{"compound": "orthorhombic HgZn4S3Se2", "space_group": "Imm2", "method": "PET-OMat-S+D3(BJ) (machine-learned potential)", "volume [Å³/atom]": 21.9}
{"compound": "tetragonal Mg2SnS4", "space_group": "I-42m", "system": "+1.2% biaxial strain parallel to (100)", "method": "LDA", "volume [Å³/atom]": 24.0}
{"compound": "monoclinic C16H8F2N2O2", "space_group": "P2_1/c", "method": "r2SCAN+D3(BJ)", "volume [Å³/atom]": 9.8, "lab value": "volume 10.04 Å³/atom (100 K, diffraction)"}
{"compound": "tetragonal Mg2Cd3SeTe4", "space_group": "I4mm", "method": "r2SCAN", "volume [Å³/atom]": 26.5}
{"compound": "rhombohedral B2NP", "space_group": "R3m", "method": "HISS", "volume [Å³/atom]": 8.5}
{"compound": "Mn6AlP4", "space_group": "P-6m2", "method": "r2SCAN", "volume [Å³/atom]": 12.6}
{"compound": "cubic NaCsTe", "space_group": "F-43m", "method": "PBEsol", "volume [Å³/atom]": 46.1}
{"compound": "monoclinic Ti2V6SiGe3", "space_group": "C2", "method": "MACE-MPA-0 (machine-learned potential)", "volume [Å³/atom]": 14.4}
{"compound": "LiInGeO4", "space_group": "Pnma", "method": "r2SCAN", "volume [Å³/atom]": 11.7}
{"compound": "trigonal Sc2HfN3", "space_group": "P-3m1", "method": "r2SCAN+SOC", "volume [Å³/atom]": 11.4}
{"compound": "trigonal BaPb2", "space_group": "P-3m1", "method": "r2SCAN", "volume [Å³/atom]": 38.0}
{"compound": "anatase-type ZrO2", "space_group": "I41/amd", "method": "rigid-ion Morse (force field)", "volume [Å³/atom]": 14.2, "lab value": "ZrO2 (P21/c): volume 11.73 Å³/atom (298 K, diffraction)"}
{"compound": "orthorhombic K3AlP2", "space_group": "Ibam", "system": "+1.6% biaxial strain parallel to (001)", "method": "PBEsol", "volume [Å³/atom]": 29.1, "lab value": "unstrained K3AlP2 (P-1): volume 29.67 Å³/atom (diffraction)"}
{"compound": "triclinic BiSnCl5", "space_group": "P-1", "method": "r2SCAN+rVV10", "volume [Å³/atom]": 25.8}
{"compound": "γ-Si3N4", "space_group": "Fd-3m", "method": "AM05", "volume [Å³/atom]": 8.3, "lab value": "Si3N4 (P63/m): volume 10.40 Å³/atom (295 K, diffraction)"}
{"compound": "tetragonal TiW5Al2", "space_group": "P-4m2", "method": "SCAN", "volume [Å³/atom]": 15.2}